First-principles data

We ran r²SCAN+U on NiCoGeO4 (space group Imma) and found that its formation energy is -1.59 eV/atom.

We ran EAM (force field) on Pd (under an applied pressure of 4 GPa) and found that its volume is 14.4 Å³/atom. Experimentally, Pd (Fm-3m) at ambient pressure has a volume of 14.75 Å³/atom (diffraction).

When CaCd2P2 (space group P-3m1) is calculated with PBEsol+D3(BJ), the calculated smallest direct gap is 0.850 eV. Measurements on CaCd2P2 (P-3m1) find a band gap of 1.58 eV (powder, photoluminescence).

When NaLuRuH6 (space group F-43m) is calculated with r2SCAN meta-GGA, the highest vibration at Γ, without the longitudinal shift is 1918 cm⁻¹, the frequency of the strongest Raman line is 838 cm⁻¹, the scattering efficiency of the strongest Raman line above 50 cm⁻¹ is 1326.7 10⁻⁹ per cm and steradian, the scattering efficiency of all the Raman lines above 50 cm⁻¹, longitudinal ones aside is 3214.6 10⁻⁹ per cm and steradian and the share of the strongest Raman line in the area of all above 50 cm⁻¹, longitudinal ones aside is 41 %.

When NaGeBr3 (space group R3c) is calculated with r2SCAN meta-GGA, the electronic permittivity by r2SCAN is 3.80.

We ran r²SCAN+rVV10 on MnP-type NiSi and found that its magnetic moment is 0.00 μB/atom.

When LiCo2Pd4Cu (space group R-3m) is calculated with r2SCAN meta-GGA, the density is 9.55 g/cm³, the energy above competing phases is 51 meV/atom, the cohesive energy is 4.04 eV/atom and the states at Fermi level is 0.72 per eV per atom.

When Ba4ZnO2N2 (space group I4/mmm) is calculated with HSE06 hybrid DFT, the calculated least direct gap is 1.33 eV.

When CaCN2 (space group R-3m) is calculated with DFT (PBE), the volume is 14.9 Å³/atom. Experimentally, CaCN2 (R-3m) has a volume of 14.54 Å³/atom (diffraction).

We ran r2SCAN meta-GGA on Hf4Sb2H (space group I4mm) and found that its bulk modulus is 127 GPa.

When Zn2SSe (space group P3m1) (-1.5% (0001) biaxial strain) is calculated with DFT (PBEsol), the volume is 20.3 Å³/atom.

When enargite-type Cu3PSe4 is calculated with r²SCAN+rVV10, the density is 5.55 g/cm³, the energy above competing phases is -25 meV/atom and the cohesive energy is 3.54 eV/atom.